DFT results

We ran DFT-PBE on hexagonal FeBe3 [P6_3/mmc] and found that its average volume per atom is 8.4 A^3/atom.
We ran DFT (r2SCAN) on orthorhombic PrMg6Pt3 [Amm2] and found that its average volume per atom is 21.1 A^3/atom.
We ran r²SCAN+rVV10 on NaLiBeI4 [I-4] and found that its average volume per atom is 33.9 A^3/atom.
We ran DFT (r2SCAN) on LaYMn6Si5 [I4mm] and found that its average volume per atom is 17.4 A^3/atom.
When monoclinic MgSnO2(OH)2 [P2_1/c] is calculated with r²SCAN+rVV10, the average volume per atom is 8.8 A^3/atom.
We ran DFT (r2SCAN) on tetragonal BaSrSi4 [I-4m2] and found that its average volume per atom is 24.3 A^3/atom.
We ran vdW-DF3-opt2 on KF5 [Fmm2] and found that its average volume per atom is 14.7 A^3/atom.
We ran DFT (r2SCAN) on Sr2TbRuO6 [P21/c] and found that its average volume per atom is 13.8 A^3/atom. Experimentally, it has a volume of 13.80 Å³/atom (diffraction).
When cubic BaMgTa2O6 [Fm-3m] is calculated with DFT (r2SCAN), the average volume per atom is 13.1 A^3/atom.
We ran DFT (r2SCAN) on LiLuCd2 [Fm-3m] and found that its average volume per atom is 21.4 A^3/atom.
We ran DFT (r2SCAN) on wurtzite ZnO [P63mc] (+1% biaxial strain in the (0001) plane) and found that its average volume per atom is 12.0 A^3/atom. Experiment gives unstrained ZnO (P63mc) a volume of 11.90 Å³/atom (298 K, diffraction).
We ran DFT (r2SCAN) on monoclinic Na4CoO4 [P2_1/c] and found that its average volume per atom is 13.6 A^3/atom.
We ran DFT (r2SCAN) on cubic CmB12 [Fm-3m] and found that its average volume per atom is 8.2 A^3/atom.
We ran DFT (r2SCAN) on Ti2TcGa [P4/mmm] and found that its average volume per atom is 15.2 A^3/atom.
When c-boron nitride (uniaxial [001] strain of +3.6%) is calculated with non-SCC DFTB (tight binding), the average volume per atom is 6.5 A^3/atom. In the lab, unstrained BN (F-43m) shows a volume of 5.91 Å³/atom (diffraction).
We ran hybrid DFT (HSE06) on tetragonal InAlWO6 [P4_2nm] and found that its average volume per atom is 10.8 A^3/atom.